First-principles data

Compound, Space group, System, lab value, Theory, Remark, Result
In1 Li1 S1 Se1, No. 160, -, -, HSE06, -, theoretical least direct gap 2.26 eV
F4 Mg1 Sr1, No. 4, -, -, HSE06, -, theoretical least direct gap 9.09 eV; theoretical band gap with spin-orbit coupling 9.09 eV
Li5 P3 Si1, No. 9, -, -, HSE06, -, theoretical least direct gap 2.03 eV; theoretical band gap with spin-orbit coupling 2.01 eV
Bi2 O5 Sr2, No. 62, -, -, RPBE, it relaxed far from the starting structure, theoretical least direct gap 2.64 eV
BaSn3O4, P-62c, -, -, HSE06, -, theoretical least direct gap 2.57 eV; theoretical band gap with spin-orbit coupling 2.56 eV; theoretical least direct gap with spin-orbit coupling 2.56 eV
BaCuOsO6, C2, -, -, HSE06, -, theoretical least direct gap 1.38 eV; theoretical band gap with spin-orbit coupling 1.27 eV
In2 S5 Zn2, No. 160, based on the r²SCAN-rVV10 crystal structure, "band gap 2.65 eV (IIIa, 77 K, direct, E perpendicular to c, reflection)", an optimally tuned hybrid with spin-orbit coupling, -, theoretical least direct gap 1.19 eV
Fe1 Li2 O4 Si1, No. 31, -, -, r2SCAN+U, -, theoretical least direct gap 3.08 eV
Na2BeSe2, Ibam, -, -, HSE06, -, theoretical least direct gap 3.89 eV; theoretical band gap with spin-orbit coupling 3.80 eV
Cl6 Ir1 Ni1, No. 163, -, -, HSE06, -, theoretical least direct gap 0.63 eV
Ba3 Cl8 Sn1, No. 139, -, -, HSE06, -, theoretical least direct gap 5.04 eV; theoretical band gap with spin-orbit coupling 4.64 eV; theoretical least direct gap with spin-orbit coupling 4.92 eV
Al14 Ca12 O33, No. 82, at the r2SCAN geometry, "Al14 Ca12 O33 (C12A7, I-43d): band gap 7.0 eV", HLE17, -, theoretical least direct gap 2.98 eV
Al2 Br8 Rb1 Tl1, No. 148, -, -, HSE06, -, theoretical least direct gap 5.19 eV; theoretical band gap with spin-orbit coupling 4.74 eV; theoretical least direct gap with spin-orbit coupling 4.88 eV
SrAuTeO6, C2, -, -, HSE06, -, theoretical least direct gap 2.09 eV; theoretical band gap with spin-orbit coupling 1.96 eV
Cl2 Ga1 In1 Se2, No. 4, -, -, HSE06, -, theoretical least direct gap 3.41 eV; density 3.68 g/cm³; energy above competing phases 11 meV/atom
Mo1 O7 P2, No. 205, -, -, HSE06, -, theoretical least direct gap 1.73 eV
C13H16O3Si, No. 9, -, -, r2SCAN+rVV10, -, theoretical least direct gap 3.13 eV
β-SrCN2, No. 166, at the r2SCAN geometry, -, QSGW, -, theoretical least direct gap 7.68 eV
C10H9Mo2N3O8, No. 2, -, -, HSE06, -, theoretical least direct gap 3.62 eV; theoretical band gap with spin-orbit coupling 3.51 eV
Br1 Cl1 Cs1 In1, No. 160, -, -, HSE06, -, theoretical least direct gap 3.60 eV; theoretical band gap with spin-orbit coupling 3.45 eV
Cs1 I1 O6 Sr2, No. 146, -, -, HSE06, -, theoretical least direct gap 4.31 eV; theoretical band gap with spin-orbit coupling 4.30 eV; theoretical least direct gap with spin-orbit coupling 4.32 eV
CsKNa2I4, P2/m, -, -, HSE06, -, theoretical least direct gap 4.65 eV; theoretical band gap with spin-orbit coupling 4.32 eV; theoretical least direct gap with spin-orbit coupling 4.32 eV
Sr2VO4, Pna21, -, "Sr2VO4 (I4/mmm): band gap 0.2 eV (film, optical conductivity)", r2SCAN+U, -, theoretical least direct gap 1.13 eV
Ba1 F6 Nb1, No. 12, -, -, r²SCAN, -, theoretical least direct gap 0.78 eV
K4 O9 Si3 Sr1, No. 40, -, -, HSE06, -, theoretical least direct gap 6.00 eV; theoretical band gap with spin-orbit coupling 5.97 eV
Al4 Ba1 Te7, No. 31, -, -, HSE06, -, theoretical least direct gap 2.21 eV; theoretical band gap with spin-orbit coupling 2.01 eV; theoretical least direct gap with spin-orbit coupling 2.01 eV
Al2 Be1 La2 O7, No. 113, -, -, HSE06, -, theoretical least direct gap 6.36 eV; theoretical band gap with spin-orbit coupling 6.15 eV; density 4.92 g/cm³; energy above competing phases 69 meV/atom
O4 Sn1 Sr2, No. 138, -, "O4 Sn1 Sr2 (Cmce): optical gap 4.6 eV (roughly, at an unstated temperature, by optical absorption)", HSE06, -, theoretical least direct gap 4.57 eV; theoretical band gap with spin-orbit coupling 4.58 eV; theoretical least direct gap with spin-orbit coupling 4.58 eV
Ce1 Cs2 Cu2 Se4, No. 12, -, -, HSE06, -, theoretical least direct gap 1.37 eV; theoretical band gap with spin-orbit coupling 1.01 eV; theoretical least direct gap with spin-orbit coupling 1.27 eV
Al1 In2 Mn1 S6, No. 15, -, -, HSE06, -, theoretical least direct gap 1.35 eV
Ag1 Au1 In2 O4, No. 187, -, -, GW (G0W0@HSE06), -, theoretical least direct gap 2.93 eV; quasiparticle weight at valence top 0.79; quasiparticle weight at conduction bottom 0.83
Ag1 Bi2 Cs1 O4, No. 12, -, -, HSE06, -, theoretical least direct gap 3.08 eV; theoretical band gap with spin-orbit coupling 2.85 eV; theoretical least direct gap with spin-orbit coupling 2.95 eV